Computed values

- La3Zn9Ga2 (No. 71): r²SCAN average La Bader charge 1.41 e, average Zn Bader charge -0.38 e, average Ga Bader charge -0.40 e
- Pd2PtCu (No. 65): r²SCAN (remark: metallic, and in good metals electrons carry most of the heat) electronic thermal conductivity LσT at 300 K (Wiedemann–Franz) 100 W/(m K), ratio of bulk to shear moduli (K/G) 2.91, longitudinal speed of sound 4.65 km/s, transverse elastic wave velocity v_t 2.25 km/s, average elastic wave velocity v_m 2.53 km/s, Debye temperature θ_D 311 K, minimal lattice thermal conductivity (k_min) 0.87 W/(m K)
- Sc5CoGa4 (No. 123): SCAN net magnetic moment μ 0.06 Bohr magnetons per atom
- CuNb3O8 (No. 14), holes: HSE06 + spin-orbit coupling (remark: The holes are so heavy that they may hop rather than move in bands, which the calculation assumes) maximum power factor per unit relaxation time (PF/τ) at 300 K 5.2 ×10¹⁰ W/(m K² s), maximum power factor per unit relaxation time (PF/τ) at 600 K 5.0 ×10¹⁰ W/(m K² s), maximum power factor per unit relaxation time (PF/τ) at 900 K 4.4 ×10¹⁰ W/(m K² s)
- wolframite-type scandium niobate (No. 13), Nb-on-Sc antisite defect (Nb_Sc): HSE06 ZPL energy for hole capture by the +1 charge state 3.76 eV, lattice relaxation energy for hole capture by the +1 charge state 0.90 eV, mean energy of the phonons coupled to hole capture by a centre of charge +1 89 meV, Huang–Rhys factor (lower bound) for hole capture in the +1 charge state 10.1, classical energy barrier for hole capture by multiphonon emission at charge +1 2.27 eV, vertical emission energy for radiative hole capture by the +1 state 2.86 eV
- Sr3ScHf2As6 (No. 12): r2SCAN+rVV10 R(450 nm) 30 %, R(550 nm) 40 %, R(633 nm) 39 %, R(650 nm) 39 %
- Sc4NiCu3 (P4/mmm): r²SCAN resistivity ρ at 300 K 21.5 μΩ-cm
- Co2NiGe2 (No. 160), +1.6% uniaxial strain along [11-20], other dimensions held: SevenNet-l3i5 (machine-learned potential) frequency of the lowest Γ-point optical mode (negative values denote imaginary frequencies) 125.1 1/cm
- MgY4Se7 (No. 8): r²SCAN (remark: doubtful: this method may have relaxed the cell to another structure than the given one) frequency of the lowest Γ-point optical mode (negative values denote imaginary frequencies) 23.03 1/cm, relative permittivity ε_r (electronic contribution, averaged over directions) 7.174
- TaAs (I41md), +1.5% shear strain between [001] and [110]: PBEsol (remark: without LO-TO splitting) top zone-centre optical mode 260 1/cm [experimental value: unstrained TaAs (non-centrosymmetric body-centred tetragonal, I41md): highest zone-centre phonon 260.9 cm⁻¹ (single crystal, 300 K, polarized Raman scattering)]
- Sr4CdHgP2As2 (Pm): PBEsol K_0 36 GPa
- Ra2SiO4 (C2/m), (20-1) surface: r²SCAN E_surf 0.47 J/m2
- La2AgZn2 (No. 127): r²SCAN La-site V_zz -12.9 ×10²¹ V/m², electric field gradient asymmetry η at the lanthanum nucleus 0.77, absolute value of the nuclear quadrupole coupling constant of lanthanum 64.3 MHz, max. NQR freq. (La) 12.9 MHz, Ag-site V_zz 7.87 ×10²¹ V/m², electric field gradient asymmetry η at the silver nucleus 0.00
- wurtzite-stannite copper cadmium germanium sulfide, holes: HSE06 + spin-orbit coupling S at carrier concentration 1e+18 cm⁻³ and T = 900 K 721 uV/K, S at carrier concentration 1e+19 cm⁻³ and T = 900 K 523 uV/K, S at carrier concentration 1e+20 cm⁻³ and T = 900 K 329 uV/K, S at carrier concentration 1e+21 cm⁻³ and T = 900 K 156 uV/K
- ordered In0.5Al0.5As0.5Sb0.5 (No. 25), +1.2% uniaxial strain along [010]: r²SCAN (remark: without LO-TO splitting) top zone-centre optical mode 336 1/cm
- Y2ScZrSb4 (No. 10): r2SCAN+rVV10 R(450 nm) 40 %, R(550 nm) 44 %, R(633 nm) 42 %, R(650 nm) 42 %
- YCoTiI7 (P2/c): r2SCAN+U+rVV10 average volume per atom 36.5 Å³ per atom
- cerium sesquioxide (No. 164): r2SCAN+U shifted to the HSE06 gap long-wavelength refractive index 2.07, optical permittivity ε_opt 4.27, refractive index at 589 nm 2.13, long-wavelength Δn 0.013, Δn(589 nm) 0.009, Abbe number V_d 17 [experimental value: refractive index 1.95]
- LiYSiO4 (P21/c), (12-1) surface, ending in O over O and 2 O: r²SCAN outward relaxation of surface O atoms relative to the slab center -0.07 Å
- Na3Ca3AlSb4 (No. 186): r2SCAN+rVV10 Na-site V_zz -1.01 ×10²¹ V/m², electric field gradient asymmetry η at the sodium nucleus 0.77, absolute value of the nuclear quadrupole coupling constant of sodium 2.53 MHz, max. NQR freq. (Na) 1.39 MHz, Ca-site V_zz 0.77 ×10²¹ V/m², electric field gradient asymmetry η at the calcium nucleus 0.86
- LaMg2Co (Cmcm): r²SCAN d_NN(Mg–Co) 2.76 Å, d_NN(La–Co) 2.97 Å
- PdRuF6 (R-3): r²SCAN DOS within ~0.2 eV of E_F 0.554 states/eV per atom, largest atomic spin magnetic moment 1.400 Bohr magnetons
- CsFeF3 (No. 15): r2SCAN+U and HSE06 ε(0) 6.7
- SrRuSn3 (No. 107): AM05 average volume per atom 25.3 Å³ per atom
- Mg16Sb8N23F (No. 1): r²SCAN calculated band-gap energy (incl. SOC) 1.71 eV
- ordered Hf1.5Zr0.5Rh (No. 123), on the lattice of Hf3TaRh2: r²SCAN DOS within ~0.2 eV of E_F 0.716 states/eV per atom, isotropically averaged Drude plasma energy 4.336 eV, ω_p (basal plane) 4.877 eV, intraband plasma energy for polarisation parallel to the c axis 2.973 eV, product of resistivity and electron mean free path, averaged over directions 12.18 10⁻¹⁶ Ω m², resistivity–mean free path product in the basal plane 9.704 10⁻¹⁶ Ω m²
- WSTe, neutral S-on-W antisite (6-fold site) in a sheet, 36-atom cell: HISS+SOC calculated widest gap in the density of states around E_F 0.880 eV, calculated energy gap between occupied and unoccupied states 0.880 eV
- Pd3Te8 (R-3), (10-11) surface, sites: 1: RPA, on RPBE's structures RPA adsorption energy of H 0.41 eV
- chalcopyrite silver thiogallate, S-on-Ga antisite defect (S_Ga): HSE06 E_ZPL (electron capture, initial charge 0) 1.25 eV, Franck-Condon shift d_FC for capture of an electron by a center of charge 0 0.37 eV, average phonon energy ⟨ħω⟩ for electron trapping at a defect of charge 0 31 meV, Huang–Rhys factor (lower bound) for electron capture in the 0 charge state 12.0, classical NMP barrier (e⁻ capture, initial charge state 0) 0.53 eV, peak photon energy emitted if electron capture by the 0 charge state is radiative 0.88 eV
- rhombohedral indium(III) oxide, C-on-O substitution (C_O): r2SCAN with HSE06 band edges (remark: further charges may be stable) transition level (3+/4+) above E_v 1.96 eV, triple donor level (2+/3+) above E_v 2.51 eV
- SrMg2Pt (No. 160), Ir-on-Pt substitution (Ir_Pt), 1 in 8: r²SCAN ΔE_sub 1.24 eV
- Ti5ZnGa3 (No. 193): r²SCAN Curie-Weiss temperature θ_CW 106 K